Calculated properties

At the r2SCAN meta-GGA level, ThAs in Fm-3m shows an electron–phonon coupling constant λ of 0.40, a percentage of the electron-phonon coupling constant λ from the three lowest branches of 75 %, a SC transition temperature (Tc) of 0.23 K, an anisotropic superconducting transition temperature of 0.33 K, a McMillan T_c of 0.27 K and an Allen–Dynes T_c of 0.27 K. In the lab, LaPb3 (Pm-3m) shows a superconducting temperature of 4.07 K (L1_2). According to PBEsol with spin–orbit coupling, L12 LaPb3 in Pm-3m has an electron–phonon coupling constant λ of 0.84, a percentage of the electron-phonon coupling constant λ from the three lowest branches of 33 %, a SC transition temperature (Tc) of 3.4 K, an anisotropic superconducting transition temperature of 3.5 K, a McMillan T_c of 3.5 K and an Allen–Dynes T_c of 3.7 K. As measured, LaCuSb2 (P4/nmm) has a superconducting temperature of 1 K (by resistivity, magnetisation and heat capacity, on a single crystal). According to r2SCAN meta-GGA, LaCuSb2 in P4/nmm has an electron–phonon coupling constant λ of 0.52, a percentage of the electron-phonon coupling constant λ from the three lowest branches of 38 %, a SC transition temperature (Tc) of 0.72 K, an anisotropic superconducting transition temperature of 1.2 K, a McMillan T_c of 0.87 K and an Allen–Dynes T_c of 0.89 K. At the r2SCAN meta-GGA level, La8As4Se3S in R-3m shows an electron–phonon coupling constant λ of 0.25, a percentage of the electron-phonon coupling constant λ from the three lowest branches of 3 %, a SC transition temperature (Tc) of 0.00 K, an anisotropic superconducting transition temperature of 0.00 K, an electronic specific heat coefficient γ including electron-phonon enhancement of 18 mJ/(K² mol of formula units) and a total DOS at the Fermi level (both spins) of 0.38 per eV per atom. At the r2SCAN meta-GGA level, ScZnGe in P63/mmc shows an electron–phonon coupling constant λ of 0.17, a percentage of the electron-phonon coupling constant λ from the three lowest branches of 12 %, a SC transition temperature (Tc) of 0.00 K, an anisotropic superconducting transition temperature of 0.00 K, an electronic specific heat coefficient γ including electron-phonon enhancement of 1.4 mJ/(K² mol of formula units) and a total DOS at the Fermi level (both spins) of 0.17 per eV per atom. At the PBEsol with spin–orbit coupling level, HfZr5 in P6/mmm shows an electron–phonon coupling constant λ of 0.47, a percentage of the electron-phonon coupling constant λ from the three lowest branches of 21 %, a SC transition temperature (Tc) of 0.78 K, an anisotropic superconducting transition temperature of 0.72 K, a McMillan T_c of 0.88 K and an Allen–Dynes T_c of 0.89 K. According to PBEsol with spin–orbit coupling, NiGaSn in F-43m has an electron–phonon coupling constant λ of 0.34, a percentage of the electron-phonon coupling constant λ from the three lowest branches of 45 %, a SC transition temperature (Tc) of 0.00 K, an anisotropic superconducting transition temperature of 0.00 K, an electronic specific heat coefficient γ including electron-phonon enhancement of 3.1 mJ/(K² mol of formula units) and a total DOS at the Fermi level (both spins) of 0.33 per eV per atom. At the DFT (PBEsol) level, Ni3Cu in Pmmm shows an electron-phonon coupling strength in the minority spin channel of 0.26 and a transport EPC parameter in the minority spin channel of 0.32.